At the HSE level, Bi25O38 in P1 shows a calculated energy band gap of 1.59 eV.
At the r2SCAN with spin–orbit coupling level, ZnGa₂Te₃Se in No. 1 shows a Seebeck coefficient α at 600 K without doping of -411 μV K⁻¹ and a Seebeck coefficient α at 900 K without doping of -289 μV K⁻¹.
At the r²SCAN level, Y₂MoO₆ in No. 142 shows a volume of 12.9 Å3/atom. In experiments on Y2MoO6 (C2/c), the volume is 12.70 Å³/atom (diffraction).
According to r²SCAN, ZnGaSn in No. 107 has an unscreened Drude plasma energy of 10.17 eV, a lowest unscreened intraband plasma energy over electric-field directions of 8.55 eV, a lowest plasmon frequency of 13.43 eV, a quasi-static Q_LSPR (−ε1/ε2) at 633 nm of 2.6, a solar absorptance at zero transmittance of 9 % and a visible light transmittance of a 10 nm film of 10 %.
At the optPBE-vdW level, V₃S₃Se₂Te in No. 156 shows a density of electronic states g(E) within roughly 0.2 eV on either side of the Fermi level of 0.506 states/eV per atom, a spin polarisation near the Fermi level of -40.67 % and a largest local magnetic moment (spin contribution) of 0.905 μ_B.
According to r²SCAN, ScCo2Sn2 in Pmmn has an average Bader volume of Sc of 11.0 Å³, an average Bader volume of Co of 16.0 Å³ and an average Bader volume of Sn of 22.5 Å³.
At the r2SCAN+rVV10 level, the (20-1) surface of CuBSeS in Cc shows a specific surface energy of 0.51 J m-2.
According to r2SCAN+rVV10, Fm-3m Co2MnGe(110) on Fddd Sc2Se3(001) (remark: this method failed a lab check: work of separation) has a W_sep of 1.78 J m-2.
According to r²SCAN, Pd₂Cu₂Au in No. 12 has a mean Bader charge on palladium atoms of -0.14 e, a mean Bader charge on copper atoms of 0.30 e and a mean Bader charge on gold atoms of -0.32 e.
At the r2SCAN+rVV10 and r2SCAN level, CHKN₂ in No. 19 (remark: signs depend on the cell's orientation) shows an e14 of -0.08 C/m², an e25 of -0.11 C/m² and an e36 of -0.12 C/m².
At the HSE level, ordered Mg₀.₅Zn₀.₅BeSe₂ in No. 82 shows a calculated energy band gap of 3.63 eV.
At the r2SCAN+U+rVV10 level, RbMnBr₃ in No. 185 shows an electron effective mass of 8.90 m0.
At the r²SCAN level, Ca3PuHf2N6 in C2/m shows a mean Bader charge on calcium atoms of 1.44 e, a mean Bader charge on plutonium atoms of 1.98 e, a mean Bader charge on hafnium atoms of 2.36 e and a mean Bader charge on nitrogen atoms of -1.83 e.
At the DD-RSH-CAM level, a vacancy on the Se sublattice in La₂SiO₄Se in No. 57 (remark: further charges may be stable) shows a (2+/1+) charge transition level above the VBM of 2.35 eV, a (2+/1+) charge transition level below the CBM of 2.06 eV, a (1+/0) charge transition level above the VBM of 3.00 eV and a (1+/0) charge transition level below the CBM of 1.41 eV.
According to r2SCAN+rVV10, TcBr3Cl in Cc has a formation energy relative to the convex hull of 5 meV atom⁻¹, a cohesive energy per atom of 3.16 eV atom⁻¹ and a crystallographic density Dx of 4.44 g/cm³.
At the r2SCAN+U level, SrBiMn₂O₆ in No. 107 shows a calculated band gap with SOC of 0.00 eV.
According to Slack's formula on r2SCAN's elastic constants, ordered Ba₀.₅Ca₀.₅LaOF₃ in No. 99 has a κ_lat at 300 K from Slack's equation of 3.6 W/mK.
At the r²SCAN level, Ca2Ir2Al in C2/c shows a N(EF) including spin-orbit coupling of 0.61 per eV per atom and a cohesive energy with SOC of 4.76 eV atom⁻¹.
At the HSE level, HfMnAuRh in F-43m (on the lattice of HfMnRuRh) shows a lowest q = 0 optical phonon frequency ν_opt (minus sign if imaginary) of 113.7 cm⁻¹.
At the r2SCAN with HSE06 band edges level, O vacancy in BaAl4O7 in Pmn21 (site 4b at 0.13 0.73 0.83, in the growth that favours it most) (remark: further charges may be stable) shows a defect formation energy at the valence band maximum (q = +2) of -7.04 eV, a defect formation energy at the valence band maximum (q = +1) of -2.57 eV and a defect formation energy at the valence band maximum (q = 0) of 0.70 eV.
At the GGA-PBEsol level, K2BaO2 in P-3m1 shows a ΔEf of -1.63 eV atom⁻¹.
At the HSE level, huntite-type YGa₃(BO₃)₄ in No. 155 shows a calculated Eg^dir of 7.05 eV and a calculated band gap with SOC of 6.77 eV.
According to r²SCAN, CaY2Zr3N6 in C2/m has a bulk modulus K of 204 GPa.
According to r2SCAN+rVV10 with HSE06 band edges, the Bi self-interstitial in BiScS₃ in No. 11 (at the chemical potential limit most favorable to the defect) (remark: further charges may be stable) has a defect formation energy at the valence band maximum (q = +3) of -2.28 eV, a defect formation energy at the valence band maximum (q = +2) of -0.59 eV, a defect formation energy at the valence band maximum (q = +1) of 1.17 eV and a defect formation energy at the valence band maximum (q = 0) of 2.96 eV.
At the r²SCAN level, Zr₃Cu₂Al₇ in No. 166 shows a CIELAB lightness of 80, an a* of 0.00, a color parameter b* of 1 and a colour coordinate C* (CIELAB) of 1.
At the HSE level, the (0 0 1) surface plane of BaYCuTe₃ in No. 63 (top layer a half layer of BaCuTe, then Te, from the bulk band edges) shows a surface EA of 3.53 eV.
At the N12 level, ordered LaZnAl₀.₅Ga₀.₅ in No. 8 shows a density of electronic states g(E) within roughly 0.4 eV on either side of the Fermi level of 0.640 states/eV per atom and an E_mix (ref. LaZnAl and LaZnGa, both Imm2) of 0.870 meV atom⁻¹.
According to r²SCAN, La₃Si₂ in No. 71 has a volume magnetization μ0M of 0.082 T and a spin polarization at EF of 35 %.
According to r2SCAN+rVV10 with HSE06 band edges, Pm-3m LaB6(111) on I-42d SiO2(101) (remark: this method failed a lab check: a barrier's change between two metals on one substrate) has a Schottky barrier Φn of 3.38 eV and a Schottky barrier Φp of 4.44 eV.
At the r2SCAN+U+rVV10 level, Cs₃Ti₂Cl₉ in No. 194 shows a mean Bader charge on cesium atoms of 0.88 e, a mean Bader charge on titanium atoms of 1.90 e and a mean Bader charge on chlorine atoms of -0.72 e.
According to r²SCAN, Cs₃AuPb₄ in No. 59 has a crystallographic density Dx of 6.47 g/cm³, a decomposition energy ΔEd (compound minus competing phases) of -33 meV atom⁻¹ and a cohesive energy per atom of 2.49 eV atom⁻¹.
According to r²SCAN, AlSiP in No. 156 has an average energy of the polar longitudinal-optic modes of 58 meV.